DFT results

HSE06 predicts that C$_2$H$_7$CeO$_8$S (P$\bar{1}$) has a calculated band gap of 4.49 eV.
r²SCAN+rVV10 predicts that melt-quenched amorphous Sb$_{40}$S$_{60}$ (at.%) (remark: a learned potential made the glass) has a harmonic heat capacity (100 K) of 0.228 J/(g K), a harmonic heat capacity (150 K) of 0.283 J/(g K), a harmonic heat capacity (200 K) of 0.313 J/(g K), a harmonic heat capacity (250 K) of 0.330 J/(g K), a harmonic heat capacity (300 K) of 0.340 J/(g K) and a harmonic heat capacity (400 K) of 0.351 J/(g K).
r2SCAN gives the (10-10) surface of AlB2-type VB2 (P6/mmm) (ending in half a plane of V over B) an outer atoms move out from slab middle (V) of -0.27 Å.
r2SCAN predicts that Co$_9$MoTa$_2$ (P4/mmm) has a plasma frequency of 3.41 eV, a rms Fermi velocity of 3.24 ×10⁵ m/s, a resistivity times mean free path of 16.4 ×10⁻¹⁶ Ω m², a lowest plasma frequency of 3.00 eV, a highest plasma frequency of 3.60 eV and a resistivity times mean free path along best axis of 14.4 ×10⁻¹⁶ Ω m².
r2SCAN predicts that ZnLaSbO (R$\bar{3}$m) has a quadrupole coupling size (Zn) of 8.13 MHz, a highest NQR line (Zn) of 2.44 MHz, a field gradient Vzz (Sb) of 3.98 ×10²¹ V/m², a field gradient's asymmetry (Sb) of 0.00, a quadrupole coupling size (Sb) of 52.3 MHz and a highest NQR line (Sb) of 15.7 MHz.
r2SCAN gives Sn$_2$Fe$_3$ (Pnma) a mean Bader basin volume (Fe) of 13.0 Å³ and a mean Bader basin volume (Sn) of 20.9 Å³.
HSE06 predicts that silver(I) nitrate (R3m) has a calculated band gap of 3.49 eV.
SCAN gives TiMnN$_2$ (P2/c) a largest atomic moment of 3.90 μB, a magnetisation of 0.00 T, a size of the spin polarisation at Fermi level of 0.00 % and a lead of parallel spins over the best other order of -65 meV per magnetic atom.
r²SCAN+rVV10 with HSE06 band edges predicts that Li incorporated on the Hg sublattice (LiHg) in Cd$_3$HgSe$_4$ (Pmn2$_1$) has a transition level above valence band (0/-1) of 0.05 eV and a transition level below conduction band (0/-1) of 1.09 eV.
r2SCAN predicts that Sc5Ni2PtIn2 (P4/mbm) has an absorption of a small sphere in water (400 to 700 nm) of 16 μm²/μm³ and an absorption of a small sphere in water (700 to 1350 nm) of 5.8 μm²/μm³.
r2SCAN gives a small hole polaron in tetragonal hafnia a trapping energy of 0.58 eV, a level above valence band of 2.12 eV, a distortion energy of 1.54 eV and a hopping barrier of 0.04 eV.
r2SCAN predicts that PuBaK$_2$F$_8$ (I$\bar{4}$m2) has a sizes of spin moments (with spin-orbit coupling, Pu) of 3.47 μB and a net spin moment (with spin-orbit coupling) of 3.85 μB per formula unit.
r2SCAN gives Co$_2$ScBSi (Fmm2) a volume of 11.6 Å³/atom.
r²SCAN+rVV10 gives P-4m2 InGaP2(100) [zincblende (110)] on C2/m HgCdO2(11-1) a work of separation of 1.14 J/m², a shortest distance across of 1.60 Å and an interface dipole of 0.58 eV.
r²SCAN+rVV10 with independent particles and HSE06's gap, at long wavelengths gives MgRb$_4$Cl$_6$ (R$\bar{3}$c) (gap: HSE06, wavelength: 589, thickness: 500) a long-wave refractive index by independent particles of 1.60 and a long-wave birefringence by independent particles of 0.008.
Measurements on MnSb2O6 (P321) find a volume of 11.75 Å³/atom (diffraction). r²SCAN+U gives manganese antimonate (C2/m) a volume of 11.8 Å³/atom.
r2SCAN predicts that Ag2MgInS4 (I-4) has a states at the Fermi level per eV per atom of its element (Ag 4d) of 0.90, a states at the Fermi level per eV per atom of its element (In 5s) of 0.009, a states at the Fermi level per eV per atom of its element (In 5p) of 0.051 and a states at the Fermi level per eV per atom of its element (S 3p) of 1.18.
r2SCAN gives CdO2 (Pnnm) a density of 6.30 g/cm³, an energy above competing phases of 194 meV/atom and a cohesive energy of 2.90 eV/atom.
HSEsol predicts that Ag2S3 (Fdd2) has a calculated band gap of 1.94 eV.
HSE06 gives N incorporated on the S sublattice (NS) in hexagonal cadmium sulphide a transition level above valence band (0/-1) of 0.64 eV and a transition level below conduction band (0/-1) of 1.59 eV.
r²SCAN+rVV10 shifted to the HSE06 gap predicts that PbCe2At2 (P-3m1) has a calculated onset above band gap of 0.11 eV, an onset of direct absorption at 10 per μm of 0.74 eV, a direct absorption at 589 nm of 22 per μm and an efficiency of an ideal solar cell 0.5 μm thick by direct absorption of 13.2 %.
HSE06 gives HfRaO$_3$ (Pm$\bar{3}$m) (temperature: 300) a lattice thermal conductivity in its best direction at 300 K by the Boltzmann equation in HSE06 of 12.42 W/(m K), a mean lattice thermal conductivity with one isotope of each element at 300 K by the Boltzmann equation in HSE06 of 12.47 W/(m K), a share of the heat-carrying phonons' scattering that is by four-phonon collisions at 300 K by the Boltzmann equation in HSE06 of 7.6 %, a free path beyond which half of the heat is carried at 300 K by the Boltzmann equation in HSE06 of 22.9 nm, a lattice thermal conductivity along a at 300 K by the Boltzmann equation in HSE06 of 12.42 W/(m K) and a lattice thermal conductivity along b at 300 K by the Boltzmann equation in HSE06 of 12.42 W/(m K).
r2SCAN gives SrCuHg2F8 (P-1) an electron density of states mass of 0.42 m_e, an effective density of conduction states at 300 K of 6.9e+18 per cm³, a distance to the next conduction band of its spin of 0.46 eV, a distance to the conduction bottom of the other spin of 0.12 eV, a hole mass of 18 m_e and a hole density of states mass of 11 m_e.
r2SCAN predicts that PtRb$_2$C$_2$ (P$\bar{3}$m1) has a static dielectric constant of 11.5.